Calculated properties

| formula | symmetry | case | method | remark | result | observed |
|---|---|---|---|---|---|---|
| CdReO4F | C2/m | - | r²SCAN | - | convex hull distance ΔE_hull 53 meV atom⁻¹; energy of cohesion 4.81 eV atom⁻¹; mass density 5.43 g/cm^3; spin-orbit-corrected formation energy per atom -1.816 eV atom⁻¹ | - |
| calcium iridium oxide (CaIr2O6) | P-31m | - | GW (G0W0@r2SCAN) | - | VBM quasiparticle weight Z 0.65; CBM quasiparticle weight Z 0.63 | - |
| gallium aluminum silicide (GaAl14Si) | Amm2 | - | r²SCAN | - | reflectance at a wavelength of 450 nm 92 %; reflectance at a wavelength of 550 nm 92 %; reflectance at a wavelength of 633 nm 92 %; reflectance at a wavelength of 650 nm 92 % | - |
| Sr3CaMn2FeO10 | I4mm | - | r2SCAN+U | - | density of states at the Fermi level 0.12 per eV per atom | - |
| AgIn(Se0.896S0.104)2 | I-42d | random solid solution | r2SCAN+rVV10 | - | mean atomic volume 27.2 A^3/atom | - |
| LiFeSi2O6 clinopyroxene | P21/c | - | r2SCAN+U | - | electron effective mass m_e* along the c direction 10 m_0 | - |
| scandium hafnium titanium nitride (Sc3HfTiN4) | C2/m | - | HSE06 | - | D(E) averaged from about 0.4 eV below to about 0.4 eV above E_F 0.263 states/eV per atom; ΔH_mix relative to Sc3Hf2N4 (R-3m) and Sc3Ti2N4 (R-3m) 8.877 meV atom⁻¹ | - |
| BaZn2Si2O7 | Cmcm | substitutional P impurity at the Si site, in the growth limit that most favours this defect | r2SCAN with HSE06 band edges | - | formation energy (charge +1, Fermi level at VBM) -2.72 eV; formation energy (charge -1, Fermi level at VBM) 7.05 eV | - |
| Ba2MgBi2 | Cmc21 | Eu on Ba's site, site 4a at 0 0.03 0 | r2SCAN+rVV10 with HSE06 band edges | further charges may be stable | number of unpaired electrons in the 0 charge state 7 | - |
| vanadium molybdenum niobium selenide (VMo2NbSe8) | P2/m | - | PET-OMAD-S (machine-learned potential) | - | mean atomic volume 18.9 A^3/atom | - |
| Sr-Pb compound Sr2Pb | Fm-3m | - | PBEsol | - | harmonic mean of the directional hole effective masses 0.423 m_0; Hill-averaged shear modulus G_H 15.23 GPa; VRH Young's modulus 37.93 GPa; C11 51.37 GPa; C12 11.57 GPa | - |
| C26H20N2O2S4 | P-1 | - | r2SCAN+rVV10 | - | mean atomic volume 10.1 A^3/atom | - |
| crystalline W gate on a-HfO2 | - | - | r2SCAN with HSE06 band edges | a learned potential made the glass; doubtful | p-type barrier height 3.988 eV | - |
| La5Si4 | Pnma | - | r²SCAN | - | mean atomic volume 28.3 A^3/atom | La5Si4 (P41212): volume = 27.78 Å³/atom (diffraction) |
| La2RhAu3Sn4 | P-4m2 | - | r²SCAN | - | spectral extent of optical hyperbolicity 0.00 eV; average imaginary part of the interband relative permittivity (800–2500 nm) 29 | - |
| AgAlTeSe | Cc | - | the study of doping limits (r2SCAN+rVV10, against HSE06's band edges) | - | n-type pinning energy below the CBM 1.00 eV; p-type doping limit above the VBM 0.04 eV | - |
| Be2Ge2As3P | C2 | - | r²SCAN | - | effective mass of holes at 20° to the a-axis 0.21 m_0; hole effective mass along the b axis 0.32 m_0; effective hole mass along a direction tilted 20° from the normal to the a–b plane 0.83 m_0 | - |
| BaCrAsO6 | P312 | - | r2SCAN+U and HSE06 | - | centre of the most intense infrared absorption band 441 cm^-1; band strength A of the most intense IR absorption 2567 km/mol; total infrared intensity 7938 km/mol; highest infrared-active longitudinal optical mode frequency 748 cm^-1 | - |
| C16H28Cu4I4N4O2S2 | P-1 | - | r2SCAN+rVV10 | - | minimum Cu–I interatomic distance 2.60 Å | - |
| nickel rhodium silicide (Ni3RhSi4) | Pm | - | r²SCAN | - | plasma frequency ω_p 4.24 eV; root mean square (RMS) electron velocity on the Fermi surface 5.93 ×10⁵ m/s; ρλ 16.9 ×10⁻¹⁶ Ω m²; plasma frequency along the direction where it is lowest 2.97 eV; largest principal plasma frequency 4.76 eV; resistivity–mean free path product along the best axis 13.0 ×10⁻¹⁶ Ω m² | - |
| Mn13O16(PO4)2 | I4122 | - | HSE06 | - | magnetization M 1.36 μB/atom | - |
| SrNi2As2O8 | R-3 | substitutional Cl impurity at the O site (4-fold site), 1 of 32 replaced | r²SCAN | - | unit-cell edge length a 4.938 Å; unit-cell edge length c 23.39 Å; average distance from the dopant site to its nearest neighbor 2.555 Å; change in average atomic volume 5.225 % | - |
| tetragonal NbRu(101) on cubic ErAuSn(100) | - | - | r2SCAN+rVV10 | this method failed a lab check: work of separation | work of separation per unit area 2.56 J m-2 | - |
| calcium zinc oxysulfide (CaZnOS) | P63mc | conduction electrons | r2SCAN+SOC | - | thermoelectric power (TEP) at 300 K with doping of 1e+18 per cubic centimetre -334 uV/K; thermoelectric power (TEP) at 300 K with doping of 1e+19 per cubic centimetre -152 uV/K; thermoelectric power (TEP) at 300 K with doping of 1e+20 per cubic centimetre -43 uV/K | - |